1. Na6PdCl8 (space group Fm-3m): r2SCAN meta-GGA zz component of the Na electric-field-gradient tensor in its principal axis system 0.26 ×10²¹ V/m², EFG asymmetry (Na) 0.53, Na quadrupolar coupling magnitude 0.649 MHz, max. NQR freq. (Na) 0.340 MHz, zz component of the Pd electric-field-gradient tensor in its principal axis system 0.00 ×10²¹ V/m²
2. beta-cristobalite silicon(IV) oxide (space group #122), +1% uniaxial strain parallel to [110]: mBEEF calculated minimum direct energy gap 6.327 eV; vs observed: unstrained SiO2 (P42/mnm): optical gap 8.75 eV (single crystal, 290 K, optical absorption threshold)
3. monoclinic Na2BeB2O5 (space group #15), interstitial O: r²SCAN with HSE06 band edges (+/0) defect level above the top of the valence band 0.38 eV, (+/0) defect level below the bottom of the conduction band 6.38 eV, (0/−) defect level above the top of the valence band 2.99 eV, (0/−) defect level below the bottom of the conduction band 3.77 eV, (−/2−) defect level above the top of the valence band 3.43 eV, (−/2−) defect level below the bottom of the conduction band 3.33 eV
4. orthorhombic Bi2WO7 (space group #42): r²SCAN+rVV10 theoretical density 8.33 g/cc, signed distance to the hull of all other phases (positive above) 68 meV/atom, cohesive energy per atom 4.99 eV per atom, density of states at the Fermi level 0.02 per eV per atom
5. triclinic Ti4Ta2Mo (space group #2): r2SCAN meta-GGA Drude plasma energy ħΩ_p 3.60 eV, vF,rms 2.61 ×10⁵ m/s, ρ·λ 10.6 ×10⁻¹⁶ Ω m², smallest principal plasma frequency 3.28 eV, maximum plasma frequency 4.10 eV, resistivity–mean free path product along the best axis 8.22 ×10⁻¹⁶ Ω m²
6. Mg2ZnSe2S (space group Cmc21), Ni on Mg's site, in the growth that favours it most: r²SCAN with HSE06 band edges formation energy for EF in the middle of the band gap 0.65 eV
7. orthorhombic Sr2TmNbO6 (space group #44), inner-shell 3d electrons of Sr atoms, reference: strontium, in space group 225: r2SCAN meta-GGA electron binding energy with the valence band edge Ev taken as zero 132.44 eV, XPS chemical shift -1.76 eV, initial-state core-level shift -3.45 eV, screening contribution to the core-level shift 1.69 eV
8. monoclinic Rb2Au2PaTe4 (space group #12): r²SCAN+rVV10 shortest Au–Te bond length 2.69 Å, shortest Pa–Te bond length 3.14 Å, shortest Rb–Te bond length 3.68 Å
9. Rh7Ir5 (space group Cmmm): r2SCAN meta-GGA K0 323 GPa
10. rhombohedral SrGeH6 (space group #166): GGA-PBEsol V/N 10.0 Å^3/atom
11. tetragonal Sr5AgZn4 (space group #123), (110) surface, 10.7 Å thick layer: HSE06 hybrid DFT calculated energy band gap 0.00 eV
12. tetragonal Ba2IrPd3Sb4 (space group #115): r2SCAN meta-GGA shortest Ir–Sb bond length 2.69 Å, shortest Pd–Sb bond length 2.69 Å, shortest Ba–Ir bond length 3.56 Å